| Formula | Symmetry | System | Method | Remark | Result | experiment |
|---|---|---|---|---|---|---|
| Aurivillius-phase Nb$_2$Bi$_2$SrO$_9$ | Cmc2$_1$ | N$_{O}$ center, 8b site (0.08, 0.48, 0.2) | r2SCAN with HSE06 band edges | further charges may be stable | 300 K emission peak width (FWHM) for capture of a CBM electron by the 0 charge state 0.64 eV | - |
| Bi$_5$SbSe$_3$Te$_6$ | - | atomically thin sheet | r2SCAN+rVV10 | doubtful | valence band maximum below the vacuum level 5.66 eV | - |
| Pt$_2$NiY | P4/mmm | - | r2SCAN meta-GGA | - | shear modulus G 75.0 GPa; Young modulus 196 GPa; Poisson's ratio 0.30; density 13.7 g/cm3; hydrostatic bulk modulus 166 GPa; universal anisotropy index (5G_V/G$_R$ + K$_V$/K$_R$ − 6) 0.20 | - |
| Ga$_2$HgO$_4$ | Pnma | - | HSE06 hybrid DFT | - | calculated E$_g$ 2.98 eV | - |
| Zr2GeTe | R3m | - | r2SCAN+rVV10 | - | calculated E$_g$ 0.00 eV | - |
| ZnNiGe | F-43m | - | HSE06 hybrid DFT | - | calculated E$_g$ 0.00 eV | - |
| BaSn2P2 | P42mc | - | r2SCAN+rVV10 | - | energy above hull (E$_{hull}$) 55 meV atom⁻¹; cohesive energy E$_c$ 3.81 eV per atom; density 4.88 g/cm3; ΔH$_f$ (incl. SOC) -0.562 eV per atom | - |
| La3PdO6 | R-3 | at 600 K | r2SCAN meta-GGA | - | lattice thermal conductivity (κ$_l$) along [100] 2.9 W/m-K; κ$_L$,b 2.9 W/m-K; κ$_L$,c 2.2 W/m-K | - |
| Ni$_2$FeP | Pnma | - | r2SCAN meta-GGA | - | ⟨V$_{Bader}$⟩(Fe) 10.8 Å^3; ⟨V$_{Bader}$⟩(Ni) 10.8 Å^3; ⟨V$_{Bader}$⟩(P) 12.8 Å^3 | - |
| Be$_5$Te$_3$Se$_2$ | I-4m2 | T = 300 K | r2SCAN meta-GGA | - | phonon thermal conductivity in the a direction inside one 100 nm grain 18 W/m-K; intragranular κ$_{lat}$ along the b axis (grain size 100 nm) 18 W/m-K; intragrain lattice thermal conductivity along c for a grain size of 100 nm 7.9 W/m-K | - |
| Cu12GaAl3 | P4/mmm | - | r2SCAN meta-GGA | - | C$_{11}$ 175 GPa; C$_{12}$ 135 GPa; C$_{13}$ 142 GPa; C$_{33}$ 171 GPa; C$_{44}$ 96.3 GPa; C$_{66}$ 93.7 GPa | - |
| Ba3NbP3O | Pnma | - | r2SCAN+rVV10 | - | B$_0$ 46 GPa | - |
| SrMg4Ga4 | P42/nmc | - | r2SCAN meta-GGA | - | average volume per atom 22.7 Å3/atom | - |
| cubic In$_2$Ge$_2$O$_7$ | - | - | HSE06 hybrid DFT | - | E$_f$ -1.66 eV per atom | - |
| LaAl0.5Lu0.5O3/Sr0.5Pb0.5Zr0.75Ti0.25O3 on LaAl0.5Lu0.5O3(001) | - | - | a dielectric-dependent hybrid + SOC | - | hole barrier from LaAl$_{0.5}$Lu$_{0.5}$O$_3$ into Sr$_{0.5}$Pb$_{0.5}$Zr$_{0.75}$Ti$_{0.25}$O$_3$ -0.627 eV; calculated E$_g$(LaAl$_{0.5}$Lu$_{0.5}$O$_3$) 6.499 eV; calculated E$_g$(Sr$_{0.5}$Pb$_{0.5}$Zr$_{0.75}$Ti$_{0.25}$O$_3$) 3.560 eV | - |
| Pt(100) on a PtGeSe(010) substrate | - | - | r2SCAN+rVV10 | this method failed a lab check: work of separation | ideal work of separation 2.21 J m⁻² | - |
| Pd$_2$S$_3$ | Pmmn | - | HSE06 hybrid DFT | - | calculated E$_g$ 1.07 eV | - |
| PtGeSi | P2$_1$/c | - | r2SCAN meta-GGA | - | real permittivity ε′ at 633 nm -1.2; imaginary part of the dielectric function at 633 nm 12 | - |
| Sn$_2$Zn$_2$SrBa | P-3m1 | - | r2SCAN meta-GGA | - | E$_f$ -0.63 eV per atom | - |
| In$_2$Mg$_2$O$_5$ | P6$_3$/mmc | - | HSE12s | - | conduction-band effective mass 0.31 m_0 | - |
| ReHoSr$_2$O$_6$ | Fm-3m | - | r2SCAN meta-GGA | 4f levels left out | M$_{tot}$ (excl. 4f) 2 μB per formula unit; non-4f contribution to the magnetisation 0.17 T; spin polarization P at E$_F$ (%, excl. 4f moments) 100 | - |
| hexagonal LiO | P63/mmc | +2% biaxial strain in the (11-20) plane | DFT (PBEsol) | without LO-TO splitting | ω$_{max}$(Γ) 816 cm^-1 | unstrained LiO (P63/mmc): highest zone-centre phonon = 790 cm⁻¹ (powder, Raman) |
| BiScS3 | P21/m | - | r2SCAN shifted to the HSE06 gap + SOC | - | principal refractive index at 589 nm (25° from a) 3.06; refractive index n along [010] at λ = 589 nm 3.41; refractive index n for 589 nm light polarised at 40° to the c axis 3.54 | - |
| CuNi$_2$Mn | I4/mmm | (100) facet, 7.2 Å thin film | HSEsol | doubtful: it includes the strain energy of another functional's geometry | surface energy γ 1.88 J m⁻² | - |
| FeIr5Al6 | Cmmm | - | r2SCAN meta-GGA | - | shear modulus G 146 GPa; Young modulus 365 GPa; Poisson's ratio 0.25; density 12.5 g/cm3; hydrostatic bulk modulus 244 GPa; universal anisotropy index (5G_V/G$_R$ + K$_V$/K$_R$ − 6) 0.00 | - |
| γ-PdCl2 | P21/c | - | rev-vdW-DF2 | - | calculated minimum direct band gap 0.708 eV | - |
| MnBaGe | P4/nmm | -3% equibiaxial strain in (100) | r2SCAN meta-GGA | doubtful: this method may have relaxed the cell to another structure than the given one | lowest optical phonon frequency at Γ (imaginary shown as negative) 62.91 cm^-1 | - |
| Pu2Br3F2 | C2/m | - | HSE06 hybrid DFT | - | calculated E$_g$ 0.36 eV | - |
| IrCoMnV | Pmmm | - | r2SCAN meta-GGA | - | magnitude of the spin contribution to the vanadium magnetic moment in the presence of SOC 0.47 μ_B; magnitude of the spin contribution to the manganese magnetic moment in the presence of SOC 3.53 μ_B; magnitude of the spin contribution to the cobalt magnetic moment in the presence of SOC 1.68 μ_B; magnitude of the spin contribution to the iridium magnetic moment in the presence of SOC 0.23 μ_B; total spin magnetization with SOC 5.82 μB per formula unit | - |
| GaFe$_6$Ge | P4/mmm | - | r2SCAN meta-GGA | - | Fe 3d partial density of states at the Fermi level per eV per Fe atom 0.42; Ga 4s partial density of states at the Fermi level per eV per Ga atom 0.021; Ga 4p partial density of states at the Fermi level per eV per Ga atom 0.32; Ge 4s partial density of states at the Fermi level per eV per Ge atom 0.026; Ge 4p partial density of states at the Fermi level per eV per Ge atom 0.42 | - |
| In$_5$Rh$_3$Mg$_2$ | C2/c | - | r2SCAN meta-GGA | - | EFG V$_{zz}$ (Mg) 1.88 ×10²¹ V/m²; asymmetry parameter of the electric field gradient at Mg 0.63; magnitude of C$_Q$(Mg) 9.05 MHz; highest NQR transition frequency for Mg 2.55 MHz | - |
| IrBa$_2$NSe | P4/mmm | - | r2SCAN+rVV10 | - | λ$_{dip}$ (reflectance) 400 nm; dip reflectance 21 % | - |